First-principles data

| Compound | Space group | Case | Theory | Remark | Result | experiment |
|---|---|---|---|---|---|---|
| chromium nitride (Cr5N6) | P63/mcm, no. 193 | - | DFT (r2SCAN) | - | energy above hull 211 meV/atom; cohesive energy 4.77 eV/atom; states at Fermi level 0.01 per eV per atom; unenhanced Sommerfeld coefficient 0.2 mJ/(mol K²); density 5.96 g/cm³ | - |
| CoCu3 | P-6m2 | (11-20) surface, 5.0 Å film | PBEsol+DMFT | - | electronic heat capacity coefficient γ 65.88 mJ/(mol K²) | - |
| Ti3VIr | Pm-3m | - | DFT (r2SCAN) | - | energy above hull 46 meV/atom; cohesive energy 5.66 eV/atom; states at Fermi level 0.73 per eV per atom; unenhanced Sommerfeld coefficient 8.65 mJ/(mol K²); density 7.98 g/cm³; formation energy with spin-orbit coupling -0.491 eV/atom | - |
| amorphous Ti82Al18 oxide | - | - | r2SCAN+rVV10 | a learned potential made the glass | vibrational entropy at 300 K 1.95 k_B per atom; zero-point energy 77.5 meV/atom | - |
| In-Ga-Bi compound In4Ga5Bi | Pmmn, no. 59 | - | DFT (r2SCAN) | - | energy above hull 97 meV/atom; cohesive energy 2.53 eV/atom; states at Fermi level 0.36 per eV per atom; unenhanced Sommerfeld coefficient 8.6 mJ/(mol K²); density 7.14 g/cm³; formation energy with spin-orbit coupling 0.078 eV/atom | - |
| MgAlCrO4 | Imma | - | r2SCAN+U | - | vibrational entropy (50 K) 1.4 J/(mol K); vibrational entropy (100 K) 10.5 J/(mol K); vibrational entropy (200 K) 46.2 J/(mol K); vibrational entropy (298 K) 86.8 J/(mol K); vibrational entropy (600 K) 185.5 J/(mol K); vibrational entropy (1000 K) 268.8 J/(mol K) | - |
| vanadium nickel germanide (VNi4Ge) | C2/m, no. 12 | - | DFT (r2SCAN) | - | energy above hull 38 meV/atom; cohesive energy 4.76 eV/atom; states at Fermi level 0.61 per eV per atom; unenhanced Sommerfeld coefficient 8.58 mJ/(mol K²); density 8.83 g/cm³ | - |
| cobalt vanadium sulfide (CoV2S6) | C2/m, no. 12 | - | r2SCAN+rVV10 | - | isochoric heat capacity (50 K) 27.0 J/(mol K); isochoric heat capacity (100 K) 86.4 J/(mol K); isochoric heat capacity (200 K) 164.7 J/(mol K); isochoric heat capacity (298 K) 193.5 J/(mol K); isochoric heat capacity (600 K) 216.0 J/(mol K); isochoric heat capacity (1000 K) 221.4 J/(mol K) | - |
| La-Pd-Al compound LaPd3Al2 | P6/mmm, no. 191 | - | DFT (r2SCAN) | - | energy above hull 15 meV/atom; cohesive energy 4.80 eV/atom; states at Fermi level 0.50 per eV per atom; unenhanced Sommerfeld coefficient 7.02 mJ/(mol K²); density 7.75 g/cm³ | - |
| copper magnesium rhodium oxide (CuMgRhO4) | Imma, no. 74 | - | DFT (r2SCAN) | - | vibrational entropy (50 K) 4.2 J/(mol K); vibrational entropy (100 K) 20.3 J/(mol K); vibrational entropy (200 K) 67.9 J/(mol K); vibrational entropy (298 K) 114.8 J/(mol K); vibrational entropy (600 K) 218.4 J/(mol K); vibrational entropy (1000 K) 303.8 J/(mol K) | - |
| sodium lithium iron oxide (Na2Li3FeO4) | Pnnm, no. 58 | - | r2SCAN+U | - | isochoric heat capacity (50 K) 22 J/(mol K); isochoric heat capacity (100 K) 74 J/(mol K); isochoric heat capacity (200 K) 152 J/(mol K); isochoric heat capacity (298 K) 192 J/(mol K); isochoric heat capacity (600 K) 232 J/(mol K); isochoric heat capacity (1000 K) 243 J/(mol K) | - |
| hafnium niobium iridium oxide (HfNb2IrO8) | Cmmm, no. 65 | - | PBEsol+DMFT | - | electronic heat capacity coefficient γ 5.09 mJ/(mol K²) | - |
| Mo2GeC | P63/mmc | - | DFT (r2SCAN) | - | energy above hull 96 meV/atom; cohesive energy 5.75 eV/atom; states at Fermi level 0.51 per eV per atom; unenhanced Sommerfeld coefficient 4.84 mJ/(mol K²); density 8.65 g/cm³ | - |
| tungsten molybdenum silicide (WMoSi4) | P4/nmm, no. 129 | - | PBEsol+DMFT | - | electronic heat capacity coefficient γ 0.942 mJ/(mol K²) | - |
| 4H-lead diiodide (PbI2) | - | - | r2SCAN+rVV10 | - | vibrational entropy (50 K) 48.6 J/(mol K); vibrational entropy (100 K) 92.4 J/(mol K); vibrational entropy (200 K) 141.9 J/(mol K); vibrational entropy (298 K) 171.3 J/(mol K); vibrational entropy (600 K) 223.5 J/(mol K); vibrational entropy (1000 K) 261.6 J/(mol K) | PbI2 (P-3m1): standard entropy = 175 J/(mol K) (298.15 K, evaluated compilation) |
| manganese ruthenium silicide (MnRu6Si5) | Cmmm, no. 65 | - | DFT (r2SCAN) | - | energy above hull 5 meV/atom; cohesive energy 5.99 eV/atom; states at Fermi level 0.24 per eV per atom; unenhanced Sommerfeld coefficient 6.8 mJ/(mol K²); density 8.89 g/cm³ | - |